Computed values

At the r²SCAN level, Ba₃CaSi₂O₈ in P-3m1, no. 164 shows a volume of 15.3 Å³/atom.
At the r2SCAN with spin–orbit coupling level, holes in terbium disulfide in P2₁/c, no. 14 (remark: The undoped crystal's own electrons and holes change the coefficient by 10 μV/K or more up to 10¹⁸ per cm³ at 600 K and up to 10¹⁹ at 900 K, and the second set's often at heavier doping and lower temperature too. Those values hang on the gap, and on giving electrons and holes the same relaxation time. r2SCAN usually makes a gap too narrow. In the DFT code and without spin-orbit coupling, HSE06 gives these bands a gap of 1.06 eV) shows a Seebeck coefficient at 600 K (doping 1e+18 per cm³) of 624 μV/K, a Seebeck coefficient at 600 K (doping 1e+19 per cm³) of 444 μV/K, a Seebeck coefficient at 600 K (doping 1e+20 per cm³) of 247 μV/K and a Seebeck coefficient at 600 K (doping 1e+21 per cm³) of 63 μV/K.
According to r²SCAN, the Zr-Fe-Zn compound Zr₅Fe₄Zn in P4/mmm, no. 123 has an absorption of a small sphere in water (400 to 700 nm) of 12 μm²/μm³ and an absorption of a small sphere in water (700 to 1350 nm) of 4.6 μm²/μm³.
At the r²SCAN level, AgCuCdSiS₄ in I-4, no. 82 (remark: signs depend on the cell's orientation) shows an ions' part of the Pockels coefficient (r41) of -1.08 pm/V, an ions' part of the Pockels coefficient (r63) of -0.89 pm/V, an ions' part of the Pockels coefficient (r13) of -0.01 pm/V and an ions' part of the Pockels coefficient (r51) of 0.22 pm/V.
According to HSE06 with spin–orbit coupling, conduction-band electrons in Rb₃SiF₇ in P4/mbm, no. 127 has a highest power factor over relaxation time (300 K) of 3.0 ×10¹⁰ W/(m K² s), a highest power factor over relaxation time (600 K) of 8.5 ×10¹⁰ W/(m K² s) and a highest power factor over relaxation time (900 K) of 15 ×10¹⁰ W/(m K² s).
According to PBEsol, the Co-Pd compound CoPd₅ in R32, no. 155 (-3% biaxial strain parallel to (0001), zero out-of-plane strain) has a calculated band gap of 0.00 eV.
According to r²SCAN, the Pd-Cu-Ag compound Pd₂CuAg in P4/mmm, no. 123 has a states at the Fermi level per eV per atom of its element (Pd 4d) of 0.49, a states at the Fermi level per eV per atom of its element (Cu 3d) of 0.24 and a states at the Fermi level per eV per atom of its element (Ag 4d) of 0.065.
At the r2SCAN+U level, CdZnCo2F8 in Cmmm (at 300 K) shows a lattice thermal conductivity of 4.1 W/(m K), an isotopically pure lattice thermal conductivity of 4.1 W/(m K), a lattice thermal conductivity in 100 nm grains of 3.5 W/(m K), a lattice thermal diffusivity of 1.4 mm²/s, an isochoric heat capacity of 2.88 MJ/(m³ K) and a heat capacity weighted anharmonic linewidth percent of frequency of 4.7.
At the r²SCAN level, Pd3GaBi2 in Cmc21 shows a mean Bader charge (Pd) of -0.44 e, a mean Bader charge (Ga) of 0.52 e and a mean Bader charge (Bi) of 0.40 e.
According to r²SCAN, Y2ZrCo in Pnma has a formation energy of -0.02 eV/atom.
At the r2SCAN+U level, the nickel iridium oxide NiIrO₄ in I4₁md, no. 109 shows a states at the Fermi level of 0.37 per eV per atom.
At the r²SCAN level, the Ca-Fe-Al compound CaFeAl₁₁ in C2/m, no. 12 shows an elastic constant (C11) of 157 GPa, an elastic constant (C12) of 45.5 GPa, an elastic constant (C13) of 53.5 GPa, an elastic constant (C22) of 149 GPa, an elastic constant (C23) of 62.1 GPa and an elastic constant (C33) of 111 GPa.
According to PBEsol, a (110) slab of strontium aluminum rhodium oxide Sr₂AlRhO₆ in Fm-3m, no. 225 has a work function of 5.55 eV.
At the r²SCAN level, Heusler YPd₂Sn (under 2.5 GPa pressure) shows a lattice constant a of 6.707 Å, a density of 9.255 g/cm³, a mean distance to the nearest neighbour of 2.904 Å, a shortest distance from Pd to its first shell of neighbours of 2.904 Å, a longest distance from Pd to its first shell of neighbours of 2.904 Å and a change in volume of -1.965 %. As measured, YPd2Sn (Fm-3m) at ambient pressure has a = 6.716 Å (polycrystal, powder X-ray diffraction).
According to r²SCAN, Sr2IrSn2 in C2/m has an electrons per atom (filled shells, Ir 5d) of 8.4, a band centre from the Fermi level (filled shells, Ir 5d) of -2.21 eV, an electrons per atom (filled shells, Sn 5s) of 1.6, a band centre from the Fermi level (filled shells, Sn 5s) of -7.32 eV, an electrons per atom (filled shells, Sn 5p) of 3.3 and a band centre from the Fermi level (filled shells, Sn 5p) of -2.19 eV.
At the r²SCAN level, the yttrium aluminum germanide YAlGe in I4/mmm, no. 139 shows a resistivity times mean free path along worst axis of 17.3 ×10⁻¹⁶ Ω m².
At the r2SCAN+rVV10 level, the lanthanum bismuth sulfide La₅BiS₄ in I4/mmm, no. 139 shows a formation energy of -2.13 eV/atom.
At the r2SCAN with HSE06 band edges level, NbPd3 on 3C-SiC(110) (remark: this method failed its lab check) shows an electron barrier of 0.69 eV and a hole barrier of 1.54 eV.
At the r2SCAN with HSE06 band edges level, a chlorine-for-oxygen substitution (Cl(O)) in zirconium germanate in I4₁/a, no. 88 (at the defect's most favorable μ limit) shows a formation energy with Fermi level at valence band top (charge -1) of 8.96 eV.
At the HSE03 level, a (101) slab of lanthanum cobalt antimonide LaCoSb₂ in P4/nmm, no. 129 (4.0 Å thick film) (remark: doubtful: it includes the strain energy of another functional's geometry) shows a surface energy of 0.77 J/m2.
At the r2SCAN+rVV10 level, a body-centered tetragonal In (110)/cubic CaTe (100) stack (remark: this method failed a lab check: work of separation) shows a work of separation of 0.447 J/m².
At the r²SCAN level, the Cr-Rh compound Cr₂Rh₃ in I4/mmm, no. 139 (remark: metallic, and in good metals electrons carry most of the heat) shows a bulk over shear modulus of 1.70, a longitudinal sound speed of 5.95 km/s, a transverse sound speed of 3.41 km/s, a mean sound speed of 3.79 km/s, a Debye temperature of 474 K and a minimum lattice thermal conductivity of 1.3 W/(m K).
According to r²SCAN, the sodium silver thallium chloride Na₂AgTlCl₆ in R3, no. 146 has a lattice constant a of 6.886 Å, a lattice constant c of 18.40 Å, a density of 3.764 g/cm³, a mean distance to the nearest neighbour of 2.660 Å and a mean distance from Cl to its 4 nearest neighbours of 2.749 Å.
At the r²SCAN level, LaBiO3 in R3c shows an electron density of states mass of 3.3 m_e, an effective density of conduction states at 300 K of 1.5e+20 per cm³, a distance to the next conduction band of 0.28 eV, a hole mass of 4.1 m_e, a hole density of states mass of 5.6 m_e and an effective density of valence states at 300 K of 3.3e+20 per cm³.